At the DFT (r2SCAN) level, GaZn$_2$Sc$_3$ in P$\bar{3}$m1, no. 164 (+0.8% (0001) biaxial strain) shows a lattice constant a of 4.749 Å, a unit-cell edge length c of 5.763 Å, a theoretical density of 4.948 g/cm³, a mean nearest-neighbour distance of 2.837 Å, a minimum first-shell distance around Zn of 2.815 Å and a longest Zn bond length in the first coordination shell of 3.393 Å. According to r2SCAN with HSE06 band edges, Ga$_3$La/a-Al$_2$O$_3$ (remark: a learned potential made the glass; doubtful) has a p-type Schottky barrier height of 4.987 eV. According to hybrid DFT (HSE06), Li14Cr2N8H in P-3 has a calculated minimum direct band gap of 0.79 eV. At the r2SCAN+U level, CeBaLiCl$_6$ in P$\bar{3}$1c, no. 163 shows a ΔE$_f$ of -2.58 eV per atom. According to DFT (r2SCAN), Ag$_2$Ti$_3$ in I4/mmm, no. 139 has a cell volume per atom of 16.9 Å^3/atom. At the DFT (r2SCAN) level, PaBiSrO$_2$ in I4mm, no. 107 shows a mean Bader effective charge Q$_B$ of Sr of 1.50 e, a mean Bader effective charge Q$_B$ of Bi of -1.29 e, a mean Bader effective charge Q$_B$ of Pa of 2.43 e and a mean Bader effective charge Q$_B$ of O of -1.32 e. At the DFT (r2SCAN) level, corundum-type Mn2O3 in R-3c shows a theoretical density of 5.168 g/cm³, a mean nearest-neighbour distance of 1.985 Å, a lattice constant a of 5.053 Å, a unit-cell edge length c of 13.77 Å and an avg. NN distance at the Mn site (6 neighbors) of 2.026 Å. In the lab, it shows a = 5.04, c = 14.12 Å (corundum). In the lab, Mn2O3 (bixbyite, Tl2O3 type, Ia-3) shows a density of 5.032 g/cm³ (298 K, X-ray density). According to PET-OMAD-S (machine-learned potential), GaSiGe2C3N in Pm has a cell volume per atom of 11.4 Å^3/atom. At the DFT (r2SCAN) level, Rb2BaOsO4 in I-4 shows an effective density of states in the valence band at 300 K of 1.3e+21 per cm³, a separation of the two highest valence bands in the VBM spin channel of 0.00 eV and an energy distance to the opposite-spin VBM of 1.29 eV. At the r2SCAN+U level, MgNiCo3O8 in R-3m shows a phonon contribution to the Helmholtz free energy (T = 50 K) of 77 meV/atom, a phonon contribution to the Helmholtz free energy (T = 100 K) of 76 meV/atom, a phonon contribution to the Helmholtz free energy (T = 200 K) of 70 meV/atom, a phonon contribution to the Helmholtz free energy (T = 298 K) of 59 meV/atom, a phonon contribution to the Helmholtz free energy (T = 600 K) of -12 meV/atom and a phonon contribution to the Helmholtz free energy (T = 1000 K) of -160 meV/atom. At the DFT (PBEsol) level, AlRuCo$_3$Ti$_3$ in C222$_1$, no. 20 (sheared by +2.25% between the [100] and [010] axes) shows a mean nearest-neighbour distance of 2.499 Å, a minimum first-shell distance around Co of 2.465 Å and a longest Co bond length in the first coordination shell of 3.005 Å. At the a hybrid's calculation of manganese's light (HSE06 ΔSCF on r2SCAN+U's structure, scaled to measurement) level, Zn$_5$O$_2$F$_6$ in P4$_3$32, no. 212 (ion: Mn2+) shows a luminescence energy of divalent manganese of 2.42 eV.